Computed values

TaSeF3 (Imm2, orthorhombic)
functional: HSE
calculated bandgap: 3.10 eV

MgSn2Zn3S3Se3 (P31m, trigonal)
functional: PBE+D3(BJ)
hole conductivity effective mass (directional harmonic mean): 0.449 m0

Ni-Os-Al compound Ni3OsAl4 (Im-3m, cubic)
functional: rSCAN
cell volume per atom: 12.2 Å^3/atom

LaLiSi (P63/mmc)
functional: PET-OMAD-S (machine-learned potential)
G_H: 32.74 GPa
Hill-averaged Young's modulus: 81.46 GPa
elastic tensor component C11: 110.3 GPa
elastic tensor component C12: 31.24 GPa
elastic tensor component C13: 37.81 GPa
elastic tensor component C33: 60.30 GPa

LaI2 (lanthanum iodide) (P2_1/m, monoclinic)
functional: r²SCAN+rVV10
magnetization M: 0.00 Bohr magnetons per atom

YAlN2 (P3m1), +3% biaxial strain in the (0001) plane
functional: GW (G0W0@PBE)
calculated bandgap: 2.51 eV

tetragonal LiYO2 (I41/amd)
functional: r²SCAN+rVV10
cell volume per atom: 12.6 Å^3/atom
expt.: LiYO2 (P21/c): volume 12.87 Å³/atom (diffraction)

BaPt3H6 (barium platinum hydride) (P6/mmm, hexagonal)
functional: r²SCAN
density ρ: 8.87 g cm⁻³
cohesive energy per atom: 3.57 eV/atom
D(E_F): 0.063 per eV per atom

LaMnO3 (lanthanum manganese oxide) (R-3c, rhombohedral)
functional: r²SCAN+U
maximum atomic magnetic moment μ_max: 3.72 μB
saturation magnetization: 0.77 T
Fermi-level spin polarization magnitude: 100 %
FM stabilisation energy against the most favourable competing order: 108 meV per magnetic atom
expt.: LaMnO3 (Pnma): ordered moment 3.7 μB (for Mn)

PbMnCl6 (lead manganese chloride) (Pmma, orthorhombic)
functional: HSE
largest on-site spin moment: 4.054 μB

MoVC (molybdenum vanadium carbide) (P3m1, trigonal)
functional: r²SCAN
direction-averaged resistivity scaling figure of merit (ρ_0λ): 9.395 10⁻¹⁶ Ω m²
ab-plane ρ × λ: 10.28 10⁻¹⁶ Ω m²
ρλ along the c-axis: 8.018 10⁻¹⁶ Ω m²
ν_VRH: 0.251
polycrystalline longitudinal sound velocity: 7.854 km s⁻¹
S-wave velocity of the polycrystalline material: 4.527 km s⁻¹

ordered ZnS0.5Se0.5 (P3m1, trigonal), +0.8% biaxial strain in the (0001) plane
functional: LDA
CBM effective mass: 0.13 m0